Simulation summary

| formula | symmetry | case | theory | remark | result | experiment |
|---|---|---|---|---|---|---|
| Ga2Hf5N3 | No. 166 | - | time-dependent LDA | - | TDDFT principal electron energy-loss peak position 19.5 eV | - |
| rock-salt lanthanum phosphide | No. 225 | - | PBEsol | without LO-TO splitting | highest phonon wavenumber at q = 0 (without LO–TO splitting) 169 cm-1 | - |
| GaBP2 | No. 115 | - | PET-OMAD-S (machine-learned potential) | - | Hill-averaged shear modulus G_H 70.62 GPa; E_VRH 175.8 GPa; ω_max(Γ) of the simulation cell 662.1 cm-1; Voigt-Reuss-Hill Poisson ratio ν_VRH 0.244; speed of sound (longitudinal, polycrystalline) 7.377 km s⁻¹; transverse wave speed c_T in a polycrystalline solid 4.290 km s⁻¹ | - |
| Ac2CuTcO6 | No. 14 | transition: Néel | r²SCAN linear response, mean field | - | molecular-field Néel point from a linear-response calculation 554 K | - |
| HfWAlC | No. 187 | - | PET-OMAD-S (machine-learned potential) | - | bulk modulus K 170 GPa | - |
| AlSiAsSe(0001) slab | No. 164 | - | r²SCAN+rVV10 | - | depth of the valence band maximum below the vacuum level in semilocal DFT 4.32 eV; surface χ (semilocal DFT) 3.88 eV | - |
| antifluorite beryllium carbide | - | external pressure of 5 GPa | PBEsol | - | computed min. direct gap 4.175 eV | - |
| tungsten oxydichloride (WOCl2) | No. 12 | - | r²SCAN+rVV10 | - | interlayer sliding barrier 5.24 meV Å⁻²; interlayer slip barrier (harder-to-shear interface if there are two) 5.24 meV Å⁻² | - |
| YTe3 | Cmcm | - | rev-vdW-DF2 | - | net magnetization 0.00 μ_B/atom | - |
| HfVN | P4/nmm | - | r²SCAN | - | density 10.88 g/cm^3; formation energy with respect to competing phases -104 meV/atom; cohesive energy 6.64 eV/atom; DOS at the Fermi level 0.33 per eV per atom | - |
| KNaTe | P4/nmm | - | LDA | - | computed band gap 1.82 eV | - |
| Zr2Se3 | No. 12 | - | r²SCAN | - | solar absorptivity of a planar surface 56 %; plasmonic FOM (−Re ε/Im ε) at 633 nm 0.00; reflectance (633 nm) 29 %; light transmittance τ_v for a 10-nm-thick layer 63 % | - |
| Sr2CoO4 | No. 12 | - | r²SCAN+U | - | enthalpy of formation -2.26 eV/atom | - |
| W | Im-3m | - | PBE | - | ω_max(Γ) of the simulation cell 176.3 cm-1; Voigt-Reuss-Hill Poisson ratio ν_VRH 0.291; speed of sound (longitudinal, polycrystalline) 5.163 km s⁻¹; transverse wave speed c_T in a polycrystalline solid 2.802 km s⁻¹; Debye characteristic temperature from elastic data 368.2 K | Poisson's ratio = 0.28 (wire), longitudinal speed of sound = 5.2 km/s (298 K), transverse speed of sound = 2.883 km/s (298 K, quasi-isotropic), Debye temperature = 400 K (compiled low-temperature limit) |
| Cu2Mn5O12 | No. 2 | - | r²SCAN+U | - | largest atomic magnetic moment 2.73 Bohr magnetons; μ_0M 0.27 T; lowest energy among non-FM spin configurations, referenced to FM -4 meV per magnetic atom | - |
| Cs2ZnSiO4 | No. 44 | - | r²SCANh | - | net magnetization 0.00 μ_B/atom | - |
| UTeO6 | No. 63 | - | HSE06+D3 | - | enthalpy of formation -2.01 eV/atom | - |
| GdTa4C5 | No. 12 | - | r²SCAN | - | density 13.08 g/cm^3; cohesive energy 8.00 eV/atom; DOS at the Fermi level 0.29 per eV per atom | - |
| Heusler LuNi2Sn | - | - | PBEsol | - | mean atomic volume 15.7 Å³/atom | volume = 15.97 Å³/atom (diffraction) |
| Na2LiPd4In | P4/mmm | - | r²SCAN | - | density 7.28 g/cm^3; cohesive energy 3.16 eV/atom; DOS at the Fermi level 0.24 per eV per atom | - |
| Ca2Al7Si | No. 99 | - | r²SCAN, from the optical spectrum | - | conduction-electron plasma energy 4.76 eV | - |
| ScThB2N2 | No. 38 | - | r²SCAN | - | net magnetization 0.00 μ_B/atom | - |
| AgAuBr4 | No. 15 | - | rev-vdW-DF2 | - | density 6.24 g/cm^3; formation energy with respect to competing phases -31 meV/atom | - |
| FeGaN2 | No. 122 | double counting: following, kelvin: 600 | PBEsol+DMFT at 600 K | - | relative DMFT spectral weight of the magnetic ions at the poorer gap edge (taken as 0 for no gap or a gap set by a wide band) 42 % | - |